First-principles data

Task: estimate the DFT-r2SCAN result for La2RuZn2 [C2/m] (remark: elastically unstable).
Answer: elastic stiffness C44 6.6 GPa, elastic stiffness C55 26.7 GPa, elastic stiffness C66 6.1 GPa, elastic stiffness C15 -3.0 GPa, elastic stiffness C25 7.0 GPa and elastic stiffness C35 5.6 GPa

Q: What does DFT-PBEsol give for LaY₂Fe₈Ni [R3m]?
A: The net spin moment is 1.27 μB/atom.

Q: What does DFT-r2SCAN give for Mg₂Rh₂Zn [P4/mbm]?
A: The mean Bader atomic volume of magnesium is 5.9 Å³, the mean Bader atomic volume of rhodium is 25.9 Å³ and the mean Bader atomic volume of zinc is 16.5 Å³.

Q: What does DFT-r2SCAN give for TiRhIr₆ [Fm3̄m]?
A: The B_0 is 336 GPa.

Q: What does DFT-r2SCAN give for the (001) SrCaYBiO₆ surface [P1̄] (terminated by SrCaO₂ over O, from the bulk band edges)?
A: The surface electron affinity is 2.26 eV.

Task: estimate the DFT-r2SCAN result for Pt3Sn2Bi [Cmcm].
Answer: ε_2^inter(3 eV) 9.6 and ε_2^inter(5 eV) 8.9

Q: What does DFT-HSE06 give for SrAl₂Se₄ [Fddd]?
A: The computed VBM–CBM gap is 3.94 eV.

Q: What does DFT-HSE06 give for ScRhTe [F-43m] (+0.75% biaxial strain in the (001) plane)?
A: The computed VBM–CBM gap is 0.98 eV.

Task: estimate the DFT-r2SCAN result for ZrCrAs₂ [P3̄m1].
Answer: NN Cr–As separation 2.57 Å and NN Zr–As separation 2.75 Å

Task: estimate the DFT-r2SCAN result for Rh₇In [Fm3̄m].
Answer: N(E_F) 0.92 per eV per atom

Q: What does HSE06 with spin–orbit coupling give for electrons in Ba3Zr2S7 [I4/mmm]?
A: The thermopower at 600 K for a doping level of 1e+18 cm⁻³ is -510 μV K⁻¹, the thermopower at 600 K for a doping level of 1e+19 cm⁻³ is -313 μV K⁻¹ and the thermopower at 600 K for a doping level of 1e+20 cm⁻³ is -132 μV K⁻¹.

Q: What does DFT-r2SCAN give for La₆Pt₅Cu [P1̄]?
A: The NN La–Pt separation is 2.89 Å and the NN La–Cu separation is 3.03 Å.

Task: estimate the vdW-DF2 result for zincblende CdS [F4̄3m].
Answer: computed VBM–CBM gap 0.65 eV
As measured, it has a band gap of 2.5 eV.

Task: estimate the DFT-HSE06 result for fluorite-type PuH₂ (remark: not the ground state).
Answer: near-Fermi-level density of states (DOS, window half-width ≈ 0.4 eV) 0.617 states/eV per atom, spin polarization P close to the Fermi level 85.67 % and maximum spin magnetic moment on a single atom 4.540 Bohr magnetons

Task: estimate the DFT-r2SCAN result for CaMgGe [P4/nmm].
Answer: NN Mg–Ge separation 2.78 Å and NN Ca–Ge separation 3.08 Å

Task: estimate the DFT-PBEsol result for HfGe₃O₈ [Cc].
Answer: energy difference ΔE with respect to the P2 ordered configuration 8.154 meV/atom

Task: estimate the r2SCAN+U result for a random solid solution of Sr₀.₅Ca₀.₅V₃O₇ [Pnma].
Answer: mixing enthalpy ΔH_mix 3.4 meV/atom, regular solution parameter Ω 0.147 eV per shared site, net spin magnetization 0.00 μB/atom, density 3.72 g/cm³ and relative excess volume V^E/V_Vegard -0.4 %

Q: What does DFT-r2SCAN give for KMo₂SbO₈ [P1̄]?
A: The shear elastic modulus is 19.0 GPa, the E-modulus is 46.7 GPa, the transverse contraction ratio is 0.23, the density is 4.29 g/cm³, the bulk modulus B is 21.0 GPa and the A^U is 2.8.

Q: What does rev-vdW-DF2 give for TiSe₅ [Cmcm]?
A: The computed VBM–CBM gap is 0.00 eV.

Task: estimate the r2SCAN+rVV10 result for C15H14CoN2O4 [P-1].
Answer: elastic stiffness C11 24.5 GPa, elastic stiffness C12 13.0 GPa, elastic stiffness C13 32.1 GPa, elastic stiffness C22 33.9 GPa, elastic stiffness C23 12.3 GPa and elastic stiffness C33 72.5 GPa

Task: estimate the DFT-r2SCAN result for K2Ru(SO4)2·6H2O [P21/c].
Answer: shear elastic modulus 11.2 GPa, E-modulus 29.9 GPa, transverse contraction ratio 0.33, density 2.47 g/cm³, bulk modulus B 29.2 GPa and A^U 0.36

Task: estimate the DFT-HSE06 result for a neutral missing P atom in InAlPAs [I2₁2₁2₁] (relative to the pure elements, supercell of 32 atoms) (remark: doubtful: it includes the strain energy of another functional's geometry).
Answer: energy of formation 3.54 eV

Task: estimate the DFT-r2SCAN result for Hf4CuGa3 [Pmm2].
Answer: computed VBM–CBM gap 0.00 eV

Q: What does DFT-r2SCAN give for Na₃Sc₂PuSe₆ [C2/m]?
A: The electron effective mass along a direction 2° from [100] is 5.1 m₀, the electron m* (∥ b) is 9.5 m₀ and the electron effective mass at 2° from the normal to the ab plane is 36 m₀.